Calculated properties

Crystal	Symmetry	Case	lab value	Method	Net magnetic moment [μB per atom]
HfMoO4	I41/amd	-	-	N12	0.33
Li2Mn2Br7	C2/m	-	-	r²SCAN+U+rVV10	0.00
C14H8Fe2N6O4S4	P-1	at a pressure of 8 GPa	-	SCAN	0.05
MnFeO4	P2/c	-	-	r²SCAN+U	1.17
AmI2	P21/c	-	-	PBEsol	2.33
Zr2AuZn	I4/mmm	-	-	r²SCAN	0.00
TiMoPtNi	Pmmm	with the lattice vectors of VMoPtNi	-	r²SCAN	0.02
VMnFe2	F-43m	-	-	r²SCAN	1.34
VWS3Se	P3m1	-	-	rVV10	0.14
C4H2CoN2O5S	P21	-	-	r²SCAN+rVV10	0.00
TlHgNpBr6	P312	-	-	r²SCAN+rVV10	0.00
FeNi2	P-3m1	-	FeNi2 (alloy, Fm-3m): saturation moment per atom = 1.444 μB (2 K, SQUID)	AM05	1.26
Ca6In2NF	Fm-3m	-	-	r²SCAN	0.06
Mn3Ni4Ge4	Immm	-	-	r²SCAN	1.05
Rb3SrCu2Cl9	P-3m1	-	-	r²SCAN+rVV10	0.00
AgCu2SnF8	C2/m	-	-	r²SCAN+U	0.08
W3Co	Pm-3n	-	-	r²SCAN+rVV10	0.57
Y6Rh2Zn	Immm	-	-	r²SCAN	0.00
ZnNiGeO4	Cmcm	-	-	r²SCAN+U	0.00
Ra2ZnIrO6	Fm-3m	-	-	r²SCAN	0.00
SrAuIn3	I4mm	-	-	r²SCAN	0.00
PdRhTe2	P-3m1	-	-	r²SCAN+rVV10	0.00
Sn8Si4TeSe5S10	P1	-	-	r²SCAN+rVV10	0.00
TiVC2	P63/mmc	-	-	r²SCAN	0.15